Simulation summary

We ran HSE06 hybrid DFT on Ag2HgO2 in Ibam and found that its volume is 21.4 Å³ per atom. Measurements on Ag2HgO2 (P43212) find a volume of 16.05 Å³/atom (diffraction).
We ran r2SCAN meta-GGA on GdCuGa3 in I4mm and found that its volume is 17.8 Å³ per atom. When GdCuGa3 (I4mm) is measured, the volume is 17.87 Å³/atom (293 K, diffraction).
We ran r2SCAN meta-GGA on LiNbRhIn in F-43m and found that its volume is 15.7 Å³ per atom.
We ran r2SCAN meta-GGA on CdGa2O4 in Cmcm and found that its volume is 10.3 Å³ per atom.
When BeSiN2 in Cc is calculated with r2SCAN meta-GGA, the volume is 9.3 Å³ per atom. Experimentally, BeSiN2 (Pna21) has a volume of 8.36 Å³/atom (diffraction).
When bct Si in I4/mmm is calculated with r2SCAN meta-GGA, the volume is 21.3 Å³ per atom. Experimentally, Si (Fd-3m) has a volume of 20.02 Å³/atom (diffraction).
We ran PET-OMAD-S (machine-learned potential) on L12 Pd3Ti in Pm-3m and found that its volume is 14.5 Å³ per atom. Experimentally, Pd3Ti (Pm-3m) has a volume of 13.94 Å³/atom (diffraction).
When wurtzite CdSe in P6_3mc is calculated with r2SCAN meta-GGA, the volume is 28.9 Å³ per atom. Experimentally, it has a volume of 28.05 Å³/atom (diffraction).
When Li3LaP2 in P-3m1 is calculated with r2SCAN meta-GGA, the volume is 17.9 Å³ per atom.
When SrGe(BO3)2 in R-3 is calculated with DFT (PBE), the volume is 11.2 Å³ per atom.
When Na2SrHgSb2 in P3m1 is calculated with DFT (PBEsol), the volume is 27.4 Å³ per atom.
We ran DFT (PBEsol) on HfRuPtSi2 in I-4m2 and found that its volume is 15.2 Å³ per atom.
When NaCl-type HfC (under an applied pressure of 8 GPa) is calculated with r2SCAN meta-GGA, the volume is 12.1 Å³ per atom.
We ran DFT (PBEsol) on TaSi3C4 in P3m1 and found that its volume is 11.2 Å³ per atom.
We ran r2SCAN meta-GGA on ordered Zr0.5Ti0.5Si in Pmmm (under an applied pressure of 8 GPa) and found that its volume is 15.3 Å³ per atom.
We ran DFT (PBEsol) on rock-salt KH and found that its volume is 21.7 Å³ per atom. Experiment gives it a volume of 23.15 Å³/atom (diffraction).
When Pb2HfTiO6 in Fm-3m (under uniaxial strain of -2.4% in the [110] direction) is calculated with DFT (PBEsol), the volume is 12.9 Å³ per atom.
When HfZr2N3 in I4/mmm is calculated with PET-OMAD-S (machine-learned potential), the volume is 11.6 Å³ per atom.
When TaTi2C2N in P-3m1 is calculated with r2SCAN meta-GGA, the volume is 10.3 Å³ per atom.
When RhSeCl in P6_3mc is calculated with r²SCAN+rVV10, the volume is 20.8 Å³ per atom.
When UN2 in I4_1/acd is calculated with r2SCAN meta-GGA, the volume is 12.2 Å³ per atom. As measured, UN2 (Fm-3m) has a volume of 12.48 Å³/atom (diffraction).
When K4Li2Sc4S9 in P3m1 (no spin) is calculated with r2SCAN meta-GGA, the volume is 22.2 Å³ per atom.
When InAl2P2N in I-4m2 is calculated with DFT (PBEsol), the volume is 17.6 Å³ per atom.
When Cs2CdO2 in I4/mmm is calculated with r2SCAN meta-GGA, the volume is 28.3 Å³ per atom.